First-principles data

| formula | space group | system | experimental value | functional | remark | volume [Å³/atom] |
|---|---|---|---|---|---|---|
| BaAg2Ga | R-3m | - | - | PBEsol | - | 26 |
| Rb2SeCl4IBr | I4mm | - | - | rSCAN | - | 32 |
| ZnSi2Bi2 | I41/amd | - | - | r²SCAN+rVV10 | - | 28 |
| Ta2Co | I4/mcm | - | volume = 15.49 Å³/atom (diffraction) | MACE-MPA-0 (machine-learned potential) | - | 16 |
| ordered Mg0.5Zn0.5S | R3m | - | - | PBEsol | - | 21 |
| BeZn2S3 | Imm2 | 3 GPa | - | TM | doubtful: the cell isn't fully relaxed | 17 |
| MoIr2Cu | P4/mmm | - | - | HSEsol | - | 14 |
| Li4UO5 | I4/m | under biaxial strain of +2.25% in the (001) plane | - | MACE-MPA-0 (machine-learned potential) | - | 11 |
| VPdNi2Ge2 | P4mm | - | - | PET-OMAD-S (machine-learned potential) | - | 13 |
| V5Cr4Rh | P4/mmm | - | - | r2SCAN | - | 13 |
| YMgCu | P-62m | - | - | r2SCAN | - | 21 |
| MoAlSi | P3212 | - | - | PET-OMat-S (machine-learned potential) | - | 14 |